Simulation summary

a-Al0.39Hf0.37Nb0.24O1.925 by r2SCAN+rVV10 (remark: a learned potential made the glass; this method failed its lab check; its conductivities tend to be low) → Allen-Feldman thermal conductivity at 300 K 0.888 W/(m K), thermal diffusivity at 300 K 0.357 mm²/s
BiTi8O7 (Cmmm), dilute Al solute by r2SCAN (remark: it replaces Bi; with a chemical potential of -0.05 eV for the replaced atom) → heat of solution from its element -1.03 eV
NaCu2TeCl8 (P-1) by r2SCAN+U+rVV10 → net moment 0.08 μB per atom
Li2O (Pnma), S on O's site, in the growth that favours it most by r2SCAN with HSE06 band edges (remark: further charges may be stable) → formation energy with Fermi level in mid gap 1.94 eV
palladium ditelluride (P-3m1), Br_Te, 1 out of 18 by r2SCAN+rVV10 (remark: doubtful: it includes the strain energy of another functional's geometry) → substitution energy -0.19 eV
orthorhombic antimony triselenide by HSE06+D3 → volume 27.6 Å³ per atom [observed: volume 27.09 Å³/atom (diffraction)]
Co2NiIr2Al5 (P-1) by HSEsol → density of states within about 0.4 eV of the Fermi level 0.271 states/eV per atom
C2I4O2Pt2 (C2/c) by G0W0+BSE → energy of the lowest bright exciton 2.688 eV
BaSbO2Cl (Cmcm) by r2SCAN+D3(BJ)-ATM → highest zone-centre vibration of the computed cell 598.5 cm⁻¹
RbCd2ScBr8 (C2/m) by r2SCAN+rVV10 shifted to the HSE06 gap → onset of direct absorption at 1 per μm 3.91 eV, calculated onset above band gap 0.33 eV, onset of direct absorption at 10 per μm 4.42 eV, direct absorption at 589 nm 0.00 per μm, efficiency of an ideal solar cell 0.5 μm thick by direct absorption 0.2 %
Ra4Fe2S4I5 (I4/m) by r2SCAN+rVV10 → mean Bader basin volume (Ra) 31.5 Å³, mean Bader basin volume (Fe) 11.4 Å³, mean Bader basin volume (S) 28.8 Å³, mean Bader basin volume (I) 50.3 Å³
Zr2Fe (I4/mcm) by r2SCAN → states at the Fermi level per eV per atom of its element (Zr 4d) 1.11, states at the Fermi level per eV per atom of its element (Fe 3d) 0.94
4H-silicon carbide (P6_3mc), vanadium incorporated on the Si sublattice, site 2a: 0 0 0 by r2SCAN with HSE06 band edges → unpaired electrons (charge +1) 0.00, unpaired electrons (charge 0) 1, unpaired electrons (charge -1) 2
Y3Au2Ga9 (Immm) by r2SCAN → states at the Fermi level 0.28 per eV per atom
double perovskite NiMnIn2O6(010) slab, top layer O, then O and InO by r2SCAN+U → surface energy 1.56 J/m²
Pt6Si5 (P2_1/m), absolute temperature 600 K by r2SCAN (remark: metallic, and in good metals electrons carry most of the heat; by PBEsol, their part is 17 W/(m K) at 300 K; the lattice part leaves out scattering by electrons, so may be too high) → lattice thermal conductivity (a) 1.1 W/(m K), lattice thermal conductivity (b) 1.2 W/(m K), lattice thermal conductivity (c) 1.1 W/(m K)